1. RbGdTe₄(101) surface (#125), Te-terminated, with Te and RbGd beneath, from the bulk band edges: HSE surface electron affinity 3.20 eV
2. Y₃CoAl (#12): r²SCAN avg. spin mag. moment per Co integration sphere 1.14 μ_B
3. C8H7CuO2S (Pc): r2SCAN+rVV10 V/N 9.9 Å³ per atom [lab value: volume = 10.53 Å³/atom (293 K, diffraction)]
4. Al₅As₃Se₃ (#25): r²SCAN bulk modulus B 53 GPa
5. BaSF (#12): GGA-PBEsol isotropic shear modulus μ (Hill approximation) 23.36 GPa, Hill Young's modulus EH 60.52 GPa, Poisson's ratio (Voigt–Reuss–Hill average) 0.295, vL (polycrystal) 4.108 km s⁻¹, shear sound speed (polycrystalline) 2.214 km s⁻¹
6. MgRh₂Si (#123): r²SCAN hyperbolic window width 0.00 eV, average imaginary part of the interband relative permittivity (800–2500 nm) 20
7. Ni3P (I-4): r2SCAN+DMFT at 600 K with a fixed double counting magnetic-ion character at the poorer band edge in DMFT, set to 0 if gapless or if a wide band determines the gap 0.00 %
8. K₂Cr(CO₃)(PO₄) (#11): HSE computed minimum vertical gap between the valence and conduction bands 4.73 eV
9. Ni3AgAs3 (P2/m): r2SCAN+rVV10 magnetic moment 0.00 μ_B/atom
10. Ce₂RhIr (#11): r²SCAN Im ε_inter at ħω = 3 eV 24, Im ε_inter at ħω = 5 eV 8.9
11. BaZnIn₂Sn (#107): PBEsol + SOC resistivity temperature coefficient α at 300 K 0.34 % per K, resistivity ρ at T = 77 K 6.5 micro-ohm cm, electrical resistivity ρ at 300 K of a 8 nm wire oriented along the most favourable of the three axes 60 micro-ohm cm, current-weighted carrier mean free path ℓ (300 K) 12 nm, Drude relaxation time at 300 K 14 fs, electronic contribution to the thermal conductivity at 300 K (Wiedemann–Franz law) 24 W/m-K
12. RuCoNiAl (#119): GGA-PBEsol unit-cell parameter a 3.612 angstrom, unit-cell edge length c 7.318 angstrom, D_calc 8.544 g/cm^3, average distance from each atom to its closest neighbor 2.554 angstrom, shortest interatomic distance d_min 2.554 angstrom
13. TlBa3IrO6 (R-3c): r²SCAN m*_DOS (electrons) 0.83 m_e, electron effective density of states (Nc) at 300 K 1.9e+19 cm^-3, energy separation to the next conduction band 0.12 eV, effective mass (holes) 2.6 m_e, density-of-states mass md* for holes 6.0 m_e, Nv at 300 K 3.7e+20 cm^-3
14. Cu₅Te₆ (#12): r²SCAN λ_dip (reflectance) 430 nm, reflectivity at the bottom of the spectral dip 24 %
15. Hf₃Ge₂ (#127), Sb replacing Hf (4-fold site), 1/18 substitution: SCAN+rVV10 (remark: doubtful: it includes the strain energy of another functional's geometry) ΔE_sub 2.24 eV
16. KTaTeO₆ (#163): r2SCAN + SOC r²SCAN bandgap including SOC 3.03 eV
17. AgScSi₂O₆ (#15): r²SCAN hole mass 21° off the ab-plane normal 2.8 m_e, effective mass of holes in a direction inclined at 3° to [10−1] 16 m_e, hole effective mass along [010] 24 m_e
18. Mg₂CdO₃ (#10): rSCAN threshold energy for strong absorption (10 per micrometer) 3.930 eV, R(589 nm) 10.54 %, refractive index at a wavelength of 589 nm 1.961, 589 nm extinction coefficient 0.000, refractive index at a wavelength of 193 nm 2.012, 193 nm extinction coefficient 0.668
19. TiAuGa (#216): r2SCAN + SOC r²SCAN bandgap including SOC 0.64 eV
20. TiZnAl₂ (#123): r²SCAN Im ε_inter at ħω = 3 eV 12, Im ε_inter at ħω = 5 eV 18
21. VMo₂Te₆ (#12): r2SCAN+rVV10 Te 5p PDOS per atom integrated over occupied states 4.2, DOS-weighted average of E − EF over occupied Te 5p states -2.93 eV
22. CsRbPdH₂ (#160): RPA@r2SCAN ΔEf -0.27 eV atom⁻¹
23. Y2Pt3CuAl4 (P-4m2): r²SCAN free-carrier plasma energy without interband screening 4.76 eV, smallest principal Drude plasma energy ħω_p 3.21 eV, energy of the lowest plasmon mode 14.85 eV, localised surface plasmon Q factor (−ε1/ε2) for 633 nm light 0.88, solar absorptance of an opaque sample 33 %, T_vis of a 10 nm film 38 %
24. ScPd₂Cu₃ (#15): r²SCAN computed Eg 0.00 eV